Task: estimate the r²SCAN result for Ca4 N4 Ti1 (space group #2) (at 300 K).
Answer: frequency at which the normalised accumulated lattice thermal conductivity for 100 nm crystallites reaches 50% 93 cm⁻¹ and frequency at which the normalised accumulated lattice thermal conductivity for 100 nm crystallites reaches 90% 260 cm⁻¹

Q: What does r²SCAN + SOC give for conduction-band electrons in N2 O1 Si2 (space group #36)?
A: The thermopower S with 1e+18 carriers/cm³ at 900 K is -538 μV K⁻¹, the thermopower S with 1e+19 carriers/cm³ at 900 K is -342 μV K⁻¹ and the thermopower S with 1e+20 carriers/cm³ at 900 K is -159 μV K⁻¹.

Task: estimate the r²SCAN result for Ga1 Ni1 V2 (space group #71) (remark: The state that began with all its spins parallel has lost its moments, and lies 40 meV per spin above this order in r2SCAN, which is far less than parallel spins do in the model. So its spins don't follow the model, and none of these values can be relied on).
Answer: average on-site plus induced spin moment μ_s per V 1.39 μB

Q: What does HSE06 give for a V(N) center in C1 Hf2 N4 (space group #164) (site 2d at 1/3 2/3 0.61) (remark: further charges may be stable)?
A: The charge-state transition level (2+/3+) referenced to the VBM is 1.12 eV, the charge-state transition level (2+/3+) under the CBM is 2.42 eV, the charge-state transition level (1+/2+) referenced to the VBM is 1.53 eV, the charge-state transition level (1+/2+) under the CBM is 2.01 eV, the charge-state transition level (1-/1+) referenced to the VBM is 3.21 eV and the charge-state transition level (1-/1+) under the CBM is 0.34 eV.

Task: estimate the r²SCAN result for In1 Pd1 Pt1 Zr1 (space group #216).
Answer: Zr 4d partial density of states at the Fermi level per eV per Zr atom 0.96, Pd 4d partial density of states at the Fermi level per eV per Pd atom 0.37, Pt 5d partial density of states at the Fermi level per eV per Pt atom 0.34, In 5s partial density of states at the Fermi level per eV per In atom 0.034 and In 5p partial density of states at the Fermi level per eV per In atom 0.43

Q: What does r²SCAN+rVV10 give for Cl1 N1 Ra2 (space group #166)?
A: The NN Ra–N separation is 2.86 Å and the NN Ra–Cl separation is 3.41 Å.

Q: What does r²SCAN give for BaCuO2 (space group Cmcm)?
A: The CBM effective mass is 5.80 m₀.

Task: estimate the TASK result for C24H12 (space group P21/c) (at 2 GPa).
Answer: calculated band gap 2.6 eV
When C24H12 (P21/c) is measured, the optical gap is 2.8 eV (film, 100 nm, electron energy-loss spectroscopy).

Task: estimate the r²SCAN result for F6 Rh1 Sr1 (space group #225).
Answer: mean Sr Bader volume 17.8 Å^3 and mean F Bader volume 16.8 Å^3

Q: What does r²SCAN give for Cr1 Rh1 Ti2 (space group #123)?
A: The B_0 is 167 GPa.

Task: estimate the r²SCAN result for the (111) surface plane of cubic Laves phase SrPd2 (Pd-terminated, with Sr beneath and, on the other side, Sr-terminated, with 3 Pd beneath).
Answer: mean E_surf 1.05 J m⁻² and mean surface stress (f_xx + f_yy)/2 (tension positive) 2.3 N/m

Q: What does DD-RSH-CAM give for Sb on Te's site in hexagonal GaTe (space group P63/mmc)?
A: The charge-state transition level (1-/0) referenced to the VBM is 0.04 eV and the charge-state transition level (1-/0) under the CBM is 1.07 eV.